Formula & Space group & System & Method & Remark & Result & experiment \\
\hline
YAgSn2Se4 & P2/m & - & r2SCAN + SOC & The undoped crystal's own electrons and holes change the coefficient by 10 μV/K or more up to 10¹⁸ per cm³ at 600 K and up to 10¹⁹ at 900 K, and the second set's often at heavier doping and lower temperature too. Those values hang on the gap, and on giving electrons and holes the same relaxation time. r2SCAN usually makes a gap too narrow. HSE06 gives these bands a gap of 0.90 eV & undoped σ/τ along the least conducting axis at room temperature 4.9e-06 ×10¹⁸ per Ω m s; undoped σ/τ along the least conducting axis at 600 K 0.0086 ×10¹⁸ per Ω m s; undoped σ/τ along the least conducting axis at 900 K 0.15 ×10¹⁸ per Ω m s & - \\
MoPd9Cu2 & P4/mmm & - & DFT-r2SCAN & - & nearest-neighbour Pd–Cu distance 2.69 Å; nearest-neighbour Mo–Pd distance 2.72 Å; Pd–Pd nearest-neighbor distance 2.72 Å & - \\
Ce2PaS6 & Immm & - & DFT-r2SCAN & - & per-atom electron population of the occupied S(3p) states 4.4; S 3p-band center vs. EF (occupied states) -2.84 eV & - \\
AgRuO4 & I41/a & - & DFT-HSE06 & - & calculated minimum direct band gap 0.77 eV & - \\
HgAsP & P3m1 & - & HSEsol & doubtful: so small a gap may close between the k-points & calculated Eg 0.0 eV & - \\
PbHg3ZnTe5 & R3m & - & DFT-r2SCAN & - & crystallographic density Dx 6.934 g cm⁻³; mean NN distance 2.814 Å; lattice parameter a 4.592 Å; lattice constant c 59.50 Å; ⟨d⟩ from the Pb site to its 4 NNs 3.153 Å & - \\
TlRhF4 & C2/c & - & DFT-r2SCAN & - & effective mass mn* for electrons 10° away from the c axis 2.3 m_0; electron effective mass along [010] 2.4 m_0; electron effective mass at 10° from the normal to the bc plane 11 m_0 & - \\
Ag6MnSe4 & I-42m & - & DFT-r2SCAN & - & density of states at the Fermi level 0.015 per eV per atom & - \\
chromic anhydride & P21/c & - & r2SCAN+rVV10 & without LO-TO splitting & highest phonon wavenumber at q = 0 (without LO–TO splitting) 1099 cm-1 & - \\
NiFe2(PO4)2 & P21/c & - & r2SCAN+U & - & net magnetization 0.2 Bohr magnetons per atom & - \\
Pd2InSn & Pmmn & - & DFT-r2SCAN & - & unscreened intraband plasma energy 6.87 eV; lowest of the three principal unscreened plasma energies 5.15 eV; lowest bulk plasmon energy 9.58 eV; plasmonic quality factor −ε1/ε2 at 633 nm 1.5; total solar absorptance of an opaque surface 28 % & - \\
La3Ni4Ga2 & C2/m & (001) surface, ending in La over Ni & DFT-r2SCAN & - & shift of the outer La atoms toward the vacuum, relative to the slab midplane 0.08 Å & - \\
Th3CmO8 & R-3m & - & DFT-r2SCAN & - & Cm local moment mCm 5.94 μB & - \\
Pb2ZrS4 & Pbam & - & r2SCAN+rVV10 & - & crystallographic density Dx 6.09 g cm⁻³; energy relative to the most stable decomposition products 24 meV/atom; cohesive energy 4.64 eV per atom & - \\
cubic cadmium(II) selenide & F-43m & -1% biaxial strain in the (110) plane & DFT-r2SCAN & - & mean atomic volume 29 Å^3/atom & unstrained CdSe (P63mc): volume 28.05 Å³/atom (diffraction) \\
NaCaFe2Cl8 & P-1 & - & r2SCAN+U+rVV10 & - & average electron effective mass 15.00 m_0 & - \\